| Crystal | Symmetry | System | Functional | Remark | Result | observed |
|---|---|---|---|---|---|---|
| hcp Y | P63/mmc, No. 194 | - | PBEsol | - | DOS within ~0.2 eV of E_F 1.963 states/eV per atom; mean carrier speed at the Fermi energy 2.768 10⁵ m/s; G_VRH 27.13 GPa; Hill-averaged Young's modulus 67.10 GPa; Poisson's ratio ν_H in the Hill approximation 0.237; isotropic aggregate V_P 4.085 km s⁻¹ | shear modulus 25.8 GPa (hcp), Young's modulus 64.8 GPa (hcp), Poisson's ratio 0.265 (derived from other measured elastic data), longitudinal speed of sound 4.1 km/s (293 K) |
| Sr3O2F2 | R-3m, No. 166 | - | r2SCAN | - | atomic volume 16.8 Å³/atom | - |
| Si | I-43m, No. 217 | - | r2SCAN | - | modulus of rigidity 51.6 GPa; E-modulus 129 GPa; Poisson ratio 0.25; crystallographic density D_x 2.11 g/cm³; bulk modulus 86.6 GPa; universal anisotropy index (5G_V/G_R + K_V/K_R − 6) 0.02 | Si (Fd-3m): shear modulus 66.5 GPa, Young's modulus 162 GPa, bulk modulus 99.2 GPa; Si (diamond, Fd-3m): Poisson's ratio 0.27 (single crystal, 300 K), density 2.32 g/cm³ (293 K) |
| YPdB4 | I4/mmm, No. 139 | - | r2SCAN | - | ρλ product along the least favorable axis 28.0 ×10⁻¹⁶ Ω m² | - |
| ordered Na0.5Li0.5TaO3 | R3, No. 146 | R3 ordering, 100% unlike pairs | HSE06 | - | atomic volume 11.3 Å³/atom | - |
| KNi(CO3)2 | R-3 | - | r²SCAN+U | - | DOS at E_F 0.19 per eV per atom | - |
| SrAu2ZnSn | I-4m2, No. 119 | - | r2SCAN | - | calculated band-gap energy (incl. SOC) 0.00 eV | - |
| Hg3ZrS2Cl6 | P21/c, No. 14 | neutral V_Zr defect, 48-atom supercell | HSE06 | doubtful: the cell, or its vacuum, may be too small for this result | calculated largest energy gap near the Fermi level 2.766 eV; calculated HOMO-LUMO gap 0.567 eV | - |
| HgCdZnS3 | Imm2, No. 44 | temperature: 300, mass of: S, mass: 24.0 | Boltzmann equation in PET-MAD, on a structure that the potential relaxed and DFT didn't, with S's mass set to 24 | - | direction-averaged lattice thermal conductivity κ_lat at 300 K from the phonon BTE with a machine learning potential and one element's atomic mass altered 1.54 W m⁻¹ K⁻¹; lattice thermal conductivity along the most conductive direction at 300 K from the Boltzmann transport equation (machine-learned potential, atomic mass of one element changed) 2.08 W m⁻¹ K⁻¹; lattice thermal conductivity along the least conductive direction at 300 K (BTE, machine-learned potential, atomic mass of one element changed) 0.61 W m⁻¹ K⁻¹; κ_L,max/κ_L,min at 300 K with the mass of one element altered (MLIP, BTE) 3.41; mean lattice thermal conductivity κ_l at 300 K from Boltzmann transport using an ML potential, with all elements monoisotopic and one assigned a different mass 1.58 W m⁻¹ K⁻¹; MLIP-BTE average phonon linewidth normalized by frequency at 300 K with mass substitution on one element 3.71 % | - |
| PdNiGe | P4/nmm, No. 129 | under uniaxial strain of +0.5% in the [001] direction | LDA | - | DOS within ~0.2 eV of E_F 0.160 states/eV per atom; energy difference ΔE with respect to the unstrained lattice 0.236 meV per atom; uniaxial tensile stress (negative in compression) 1.130 GPa | - |
| GdNiCuSi2 | I-4m2 | - | r2SCAN | - | plasma frequency ω_p 4.89 eV; Fermi velocity v_F (rms) 6.39 ×10⁵ m/s; bulk resistivity × electron mean free path 13.6 ×10⁻¹⁶ Ω m²; smallest principal plasma frequency 4.70 eV; largest principal value of ω_p 5.26 eV; best-axis ρλ 12.2 ×10⁻¹⁶ Ω m² | - |
| Y2Ti2O5S2 | I4/mmm, No. 139 | - | r2SCAN | - | frequency of the most intense IR-active phonon 236 cm^-1; maximum IR mode intensity 7402 km/mol; total infrared intensity 20347 km/mol; max. polar LO freq. 1027 cm^-1 | - |
| CaMg5As4 | P-3m1 | - | r2SCAN | - | rate of change of the band gap with pressure -13.0 meV/GPa; calculated ∂E_g/∂(ln V) 0.73 eV; calculated direct-gap volume deformation potential a_V -4.58 eV; bulk modulus 56.4 GPa | - |
| SrNi2SnSb | P4/nmm | - | r2SCAN | - | electric field gradient V_zz at Sr 1.52 ×10²¹ V/m²; strontium electric field gradient (EFG) asymmetry parameter 0.00; unsigned quadrupole coupling constant (QCC) of Sr 11.2 MHz; highest Sr NQR frequency 1.87 MHz; electric field gradient V_zz at Sn -13.1 ×10²¹ V/m²; tin electric field gradient (EFG) asymmetry parameter 0.00 | - |
| Ca2AlTaO6 | Fm-3m, No. 225 | - | HSE06+BSE | - | E_B of the lowest-lying direct exciton 0.668 eV; reflectance at 589 nm 13.26 %; n(589 nm) 2.145 | - |
| P63/mmc Hf(0001) on Pmn21 Te2SO7(110) | - | - | r²SCAN+rVV10 | - | minimum atom–atom distance between film and substrate 1.96 Å; interface dipole potential -0.20 eV | - |
| Rb3SnBr6 | R-3, No. 148 | - | r²SCAN+rVV10 | - | incompressibility 8 GPa | - |
| MgGeP2O8 | C2/m, No. 12 | under uniaxial strain of +2% in the [001] direction | PBEsol | - | lowest zone-centre optic mode frequency (negative when imaginary) 126.5 cm^-1; average high-frequency dielectric constant 3.094; isotropically averaged refractive index n(λ → ∞) 1.759 | - |
| Ca2Pd2Bi | C2/c | (100) surface, 4.9 Å film | r2SCAN | doubtful | DOS within ~0.2 eV of E_F 0.563 states/eV per atom | - |
| TlAgNpSe3 | Cmcm | - | r²SCAN+rVV10 | - | average Bader charge of Tl 0.61 e; average Bader charge of Ag 0.18 e; average Bader charge of Np 1.87 e; average Bader charge of Se -0.89 e | - |
| Y3In3WO12 | R-3, No. 148 | random solid solution | HSE06 | - | calculated band-gap energy (incl. SOC) 4.15 eV | - |
| CaGeTe2 | P4/mmm | - | PET-MAD-S 1.6 (machine-learned potential) | without LO-TO splitting | highest phonon wavenumber at q = 0 (without LO–TO splitting) 197 cm^-1 | - |
| LaInTe2 | Amm2 | - | HSE06+SOC | - | ratio of c-axis electrical conductivity to relaxation time at 300 K without doping 0.00011 ×10¹⁸ per Ω m s; ratio of c-axis electrical conductivity to relaxation time at 600 K without doping 0.016 ×10¹⁸ per Ω m s; ratio of c-axis electrical conductivity to relaxation time at 900 K without doping 0.12 ×10¹⁸ per Ω m s | - |
| film of Ag(111) on MoSe2(0001), lattice match 2 | - | - | r²SCAN+rVV10 | - | minimum atom–atom distance between film and substrate 2.77 Å; interface dipole potential 0.0687 eV | - |